Simulation summary

r²SCAN gives Ga3Rh3Ge4 (Im-3m) a density ρ of 8.22 g/cm³, an energy relative to competing phases of -10 meV per atom, an E_coh per atom of 4.48 eV atom⁻¹ and an electronic density of states at the Fermi level N(EF) of 0.24 per eV per atom.

r²SCAN predicts that PbRa2O4 (I4/mmm) has a density ρ of 9.16 g/cm³, an energy relative to competing phases of -34 meV per atom and an E_coh per atom of 4.57 eV atom⁻¹.

HSE06@PBE predicts that Zn4S3Se (P-43m) has a calculated electronic band gap of 3.0 eV.

HSE gives GaCu2Se2I (I-4m2) a calculated electronic band gap of 1.1 eV.

GGA-PBE predicts that TlLiO2 (Pna21) has a volume of 14 Å^3/atom.

HSE gives V2AlK3O8 (P-3m1) a calculated Eg^dir of 4.95 eV.

PET-OMat-S (machine-learned potential) predicts that Au2BaS2 (I4/mmm) has a min. optical phonon freq. at Γ (imag. as negative) of -121.5 cm-1.

r²SCAN predicts that ScLuSrO4 (Cmc21) has a magnetic moment per atom of 0.0 μ_B/atom.

GGA-PBEsol gives ZrNbAlC (P-6m2) a line resistivity at 8 nm linewidth and 300 K (square cross-section) of 49.7 μΩ·cm.

r2SCAN+rVV10 gives BaTl2Cl4 (I4/mmm) a magnetic moment per atom of 0.0 μ_B/atom.

DFT-LDA predicts that NbLiO3 (C2/m) (uniaxially strained by -1.6% along [010]) has an energy difference ΔE with respect to the unstrained lattice of 1.501 meV per atom and a uniaxial stress σ (positive in tension) of -2.584 GPa.

r²SCAN gives Pt7NiHo2 (I4/mmm) (remark: the crystal is unstable) an energy released on O2 uptake of 8.44 eV per molecule.

GGA-PBE gives Cr2Na2O7 (P-31m) a calculated electronic band gap of 2.5 eV.

In experiments on VNa3O4 (cubic), the density is 2.722 g/cm³. r²SCAN gives VNa3O4 (P21) a density ρ of 2.79 g/cm³, an energy relative to competing phases of 13 meV per atom and an E_coh per atom of 4.74 eV atom⁻¹.

r²SCAN predicts that PdBe4Zn (P63mc) has a magnetic moment per atom of 0.0 μ_B/atom.

r²SCAN gives RbTaO6Se (Aem2) a density ρ of 4.80 g/cm³ and an E_coh per atom of 5.06 eV atom⁻¹.

r²SCAN gives Ta3VN6 (Cmm2) an E_form of -1.1 eV atom⁻¹.

r²SCAN predicts that MoSrO2N (Pmma) has a transparency bandwidth above the lowest plasmon energy of 1.05 eV, a bandwidth of hyperbolic dispersion of 0.64 eV, a chroma of 21, a CIE L* of 58, a CIELAB a* of 16 and a b* component in CIE L*a*b* color space of 13.

GGA-PBEsol gives SrB4S7 (Pmn21) a calculated widest gap in the density of states around EF of 2.613 eV and a calculated energy separation between the highest filled and lowest empty states of 2.613 eV.

r²SCAN gives Ga5Ag8Mg3 (Pm-3m) a density ρ of 7.81 g/cm³, an energy relative to competing phases of 44 meV per atom, an E_coh per atom of 2.69 eV atom⁻¹ and an electronic density of states at the Fermi level N(EF) of 0.21 per eV per atom.

GGA-PBEsol gives Nb2W2CN (P4mm) a min. optical phonon freq. at Γ (imag. as negative) of 125.3 cm-1, a 300 K lattice-scattering resistivity in the basal plane of 19.14 μΩ·cm, a phonon resistivity ρph parallel to c at T = 300 K of 33.70 μΩ·cm, an e-ph coupling constant of 0.531 and an electron mean free path λ (300 K) of 6.781 nm.

r2SCAN+rVV10 gives La3TiBi5 (P63/mcm) a magnetic moment per atom of 0.0 μ_B/atom.

In the lab, SrCl2 (Fm-3m) at ambient pressure shows a band gap of 7.5 eV (Cl K and L2). GW (G0W0@LDA) gives fluorite-type SrCl2 (under an applied pressure of 0.5 GPa) a calculated electronic band gap of 7.7 eV.

r²SCAN predicts that half-Heusler RhTiSb (F-43m) has an electron effective mass for density of states calculations of 1.55 mₑ, a lightest principal electron mass of 0.72 mₑ, an electron effective mass in the heaviest direction of 0.72 mₑ, an energy of the next band above the CBM at the same k-point, relative to the CBM of 0.24 eV, a valence-band DOS effective mass of 3.05 mₑ and a minimum eigenvalue of the hole effective-mass tensor of 0.94 mₑ.